fcc Ir (Fm-3m) by LDA → second-order elastic constant C$_{44}$ 294.8 GPa, free-carrier plasma energy averaged over all directions 10.98 eV, mean ρ$_0$ × λ over crystal directions 3.615 10⁻¹⁶ Ω m², VRH Poisson's ratio 0.240, polycrystalline longitudinal sound velocity 5.659 km/s, transverse sound velocity v$_t$ of the polycrystalline aggregate 3.308 km/s; vs expt.: C44 = 256 GPa (fcc, 298 K), Poisson's ratio = 0.26, longitudinal speed of sound = 5.38 km/s (298 K), transverse speed of sound = 3.14 km/s (cubic, 0 K); Ir (Fm-3m): product of resistivity and mean free path = 3.8 10⁻¹⁶ Ω m² (film, 295 K, by Fuchs' model, Fuchs-Sondheimer fit of resistivity against thickness)
SiGe (P-6m2) by LDA → computed smallest direct gap 0.660 eV
KTl2ZnCl5 (P21) by r2SCAN+rVV10 → net magnetization 0.0 μB/atom
inverse perovskite Sc$_3$AlC by r2SCAN (remark: doubtful: it includes the strain energy of another functional's geometry) → ΔH$_f$ -0.7 eV per atom
TlBiTeI$_2$ (No. 11) by rev-vdW-DF2 → mass per unit volume 6.54 g/cc, E$_{compound}$ − E$_{competing}$ phases 53 meV/atom
Cs$_2$Zn$_3$O$_4$ (No. 15) by HSE06 → mean atomic volume 17 Å³ per atom
ScGe (No. 63) by PBEsol → electron-phonon coupling parameter 0.243, electron mean free path at 300 K 8.719 nm
AlB2-type TaB$_2$ by PBEsol → softest optical mode frequency at q = 0 (negative if unstable) 412.9 cm⁻¹
Rb$_2$MoO$_4$ (No. 12) by G0W0 from r2SCAN, before the exciton → computed G₀W₀ quasiparticle gap (excitonic effects neglected) 7.46 eV
ordered Ga$_{0.5}$Al$_{0.5}$N (No. 160) by r2SCAN → mean atomic volume 11 Å³ per atom
ordered W$_{0.5}$Mo$_{0.5}$O$_3$ (No. 25) by PET-OMat-S (machine-learned potential) → mean atomic volume 14 Å³ per atom
HfCuGeAs (No. 129) by r2SCAN → ΔH$_f$ -0.6 eV per atom